DFT results

formula  space group  case  functional  bulk modulus B [GPa]  expt.
Sc2MnAgC  P4/mmm  -  DFT (PBEsol)  116  -
YCrRh6  P4/mmm  -  HSE06 hybrid DFT  222  -
MgIr2Si  Cmcm  -  r2SCAN meta-GGA  198  -
tetragonal Cs₂PdCl₄  P4/mmm  -  r2SCAN+rVV10  13  -
monoclinic NiV₃(PO₄)₄  Pm  -  r2SCAN+U  68  -
tetragonal RbMg₄Sb₃  P4/mmm  -  DFT (PBEsol)  23  -
monoclinic Cu₂AgAl₃O₆  C2/m  -  PET-OMAD-S (machine-learned potential)  172  -
orthorhombic Ca₂LaPt₂PdGe₃  Amm2  lattice parameters set to Ca₂LaPt₂PdSn₃ values  DFT (PBEsol)  45  -
LiAl7O2N6  P2/m  -  r2SCAN meta-GGA  170  -
V5Fe  P4/mmm  -  DFT (PBEsol)  218  -
tetragonal WCrSi₄  P4/mmm  -  r2SCAN meta-GGA  222  -
fcc CoH  -  -  r2SCAN meta-GGA  167  -
V3Fe5  R32  -  PET-OMat-S (machine-learned potential)  168  -
alpha-BeH2  Ibam  -  r2SCAN meta-GGA  27  -
Mn2FeGe3  Cmmm  -  r2SCAN meta-GGA  128  -
LaHfGe3  P63/mmc  -  r2SCAN meta-GGA  96  -
rhombohedral ordered ZnSe₀.₂₅S₀.₇₅  R3m  -  r2SCAN meta-GGA  75  -
monoclinic La₂IrGe  P2₁/m  -  r2SCAN meta-GGA  71  -
rhombohedral PrAlO₃  -  -  r2SCAN+rVV10  210  -
rock-salt NaF  Fm-3m  -  PET-MAD, Reuss's bound at 300 K, on a structure that the potential relaxed and DFT didn't  46  bulk modulus 46.5 GPa (rocksalt, 293 K)
cubic ScHfRuNi  F-43m  -  MACE-MPA-0 (machine-learned potential)  152  -
tetragonal V₅Ni₄Pd  P4/mmm  -  r2SCAN meta-GGA  198  -
monoclinic Tl₂CeAg₂S₄  C2/m  -  r2SCAN+rVV10  46  -
CsCu3O4  Cmmm  -  r2SCAN meta-GGA  52  -
Rb3Cr3Se2S4  P1  -  DFT (PBEsol)  55  -
rhombohedral TiMo₆  R-3m  -  DFT (PBEsol)  255  -
monoclinic La₂Zn₂Cu  C2/m  -  DFT (PBEsol)  56  -
monoclinic Ta₆O  C2/m  -  r2SCAN meta-GGA  231  -
KBrO3  R3m  -  r2SCAN meta-GGA  22  bulk modulus 18.8 GPa (powder, high-pressure X-ray diffraction)
tetragonal La₂CoAuC  P4/mmm  -  r2SCAN meta-GGA  93  -
orthorhombic Ba₂YAlTe₅  Cmc2₁  -  r2SCAN+rVV10  33  -
orthorhombic perovskite BiInO₃  Pna2₁  -  r2SCAN meta-GGA  105  -